First-principles data

rocksalt gallium monotelluride (Fm-3m, No. 225), [001]–[110] shear strain: +2.25% / HISS (remark: without LO-TO splitting) / highest Γ-point phonon frequency 66 cm⁻¹ [experiment: unstrained GaTe (monoclinic layered, C2/m): highest zone-centre phonon 283 cm⁻¹ (single crystal, 300 K, micro-Raman)]
D022 Ga3Nb, uniaxial strain ε = -0.8% along [001] / HSE06 (remark: without LO-TO splitting) / highest Γ-point phonon frequency 249 cm⁻¹
rhombohedral S (R-3), at 1.5 GPa / rev-vdW-DF2 (remark: without LO-TO splitting) / highest Γ-point phonon frequency 434 cm⁻¹ [experiment: S (R-3) at ambient pressure: highest zone-centre phonon 471 cm⁻¹ (183 K, Raman)]
SrCaCrP2O8 (P-1, No. 2) / r2SCAN+U (remark: without LO-TO splitting) / highest Γ-point phonon frequency 1161 cm⁻¹
BaTa2O11As2 (R-3m, No. 166) / r2SCAN (remark: has imaginary modes; without LO-TO splitting) / highest Γ-point phonon frequency 1067 cm⁻¹
AgCuLaGe2 (I-4m2, No. 119) / PET-OMat-S (machine-learned potential) (remark: without LO-TO splitting) / highest Γ-point phonon frequency 231 cm⁻¹
B2 MnNi (Pm-3m, No. 221), uniaxial strain ε = +1.6% along [110] / r2SCAN (remark: without LO-TO splitting) / highest Γ-point phonon frequency 265 cm⁻¹
HoPt2In (P63/mmc) / r2SCAN (remark: without LO-TO splitting) / highest Γ-point phonon frequency 179 cm⁻¹